Calculated properties

At the PET-OMat-S+D3(BJ) (machine-learned potential) level, LaAuSe2 [Pnnm] (-3% biaxial strain in the (010) plane) shows a volume of 26.9 Å³/atom.

According to r²SCAN, Ti3Co2Au3 [P-62m] (at 4 GPa) has a volume of 14.6 Å³/atom.

According to r²SCAN, molybdenum triselenide [Imma] has a volume of 22.9 Å³/atom.

According to rev-vdW-DF2, PtV2Se6 [C2/m] (spins ferromagnetic) has a volume of 20.0 Å³/atom.

At the MACE-MPA-0 (machine-learned potential) level, Rh2FeGa [P4/mmm] shows a volume of 13.8 Å³/atom.

At the MACE-MPA-0 (machine-learned potential) level, FeNi3S4 [P-43m] (+2% biaxial strain in the (001) plane) shows a volume of 17.0 Å³/atom.

According to r2SCAN+rVV10, BiSiSe3 [R-3] has a volume of 27.4 Å³/atom.

According to r2SCAN+U, Ba2V3HP6O22 [P-1] has a volume of 12.8 Å³/atom.

According to r²SCAN, Bi2LuO4F [C2/m] has a volume of 14.4 Å³/atom.

According to r²SCAN, Ni5AuCu4Bi2 [Cm] has a volume of 13.8 Å³/atom.

According to HSE06, AgSbF6 [R-3] (at 3 GPa) has a volume of 14.8 Å³/atom. Experiment gives AgSbF6 (Ia-3) at ambient pressure a volume of 14.93 Å³/atom (diffraction).

At the rev-vdW-DF2 level, CuGeS3 [P21/m] shows a volume of 20.7 Å³/atom.

At the r²SCAN level, TaNb3W2Mo6 [Immm] shows a volume of 16.4 Å³/atom.

At the HSEsol level, Ti6ZnSn [Pm-3] shows a volume of 16.5 Å³/atom.

According to r²SCAN, Lu4O5 [Cc] has a volume of 15.5 Å³/atom.

According to r2SCAN+rVV10, Li2OsBr6 [P-31m] has a volume of 25.1 Å³/atom.

According to r²SCAN, AuCrS2 [R3m] has a volume of 18.1 Å³/atom. Measurements on it find a volume of 18.78 Å³/atom (diffraction).

According to HSE06, tantalum monoarsenide [I41md] has a volume of 17.2 Å³/atom.

At the rVV10 level, Rh5Zn [P4/mmm] (+1.6% biaxial strain in the (001) plane) shows a volume of 14.6 Å³/atom.

According to r2SCAN+rVV10, NH4LuCl4 [C2/c] has a volume of 17.8 Å³/atom.

According to GGA-PBEsol, Na2CuAs [Cmcm] (-1% uniaxial strain along [001]) has a volume of 20.4 Å³/atom.

At the GGA-PBEsol level, La4AsP2Se [P2/m] shows a volume of 27.3 Å³/atom.

At the r2SCAN+rVV10 level, MnInGaS4 [R3m] shows a volume of 21.6 Å³/atom.

At the PET-MAD-S 1.6 (machine-learned potential) level, Ga2At3 [I41/amd] shows a volume of 37.7 Å³/atom.